Computed values

green phase BaYb₂CuO₅ | PBE0 | computed bandgap 3.88 eV
Cd₃Te₂S in P3m1 | an optimally tuned hybrid with spin-orbit coupling | computed bandgap 1.13 eV
Ta₅WRu₄ in P4/mmm | HSE06 | computed bandgap 0.00 eV
Cu2ZnSiSe3S in Cm | DD-r2SCANH with spin-orbit coupling | computed bandgap 1.82 eV
ordered Sn₀.₅Ge₀.₅ in Pmna, uniaxial strain ∥ [010]: +1% | HSE06 | computed bandgap 0.00 eV
K₂TlNiF₆ in R-3 | r2SCAN+U | computed bandgap 1.11 eV
CuInTe₂ (copper indium ditelluride) in I-42d | HSE06 | computed bandgap 1.02 eV; vs experiment: band gap = 0.95 eV
ErAlO3 in Pnma | HSE06 (remark: 4f levels left out) | computed bandgap 7.77 eV
PtPdGeSi in Pmn21 | PBEsol | computed bandgap 0.00 eV
NiHf3Se6 in P63cm | HSE06 | computed bandgap 0.69 eV
RbAgSe in P6₃/mmc | GW (G0W0@HSE06) | computed bandgap 1.26 eV
CdCl₂·H₂O in Cmcm | HSE06 | computed bandgap 4.51 eV
C₉H₅N in P-1 | HSE06+D3(BJ) | computed bandgap 3.82 eV
Ra₂LaNbO₆ in C2/m, ISPIN = 1 | HSE06 | computed bandgap 4.51 eV
wolframite-type GaTaO4 in P2/c | r2SCAN | computed bandgap 4.09 eV; vs experiment: band gap = 4.61 eV (powder, diffuse reflectance)
Mg₃RhIr₂Sn₃ in P-62m | r2SCAN | computed bandgap 0.00 eV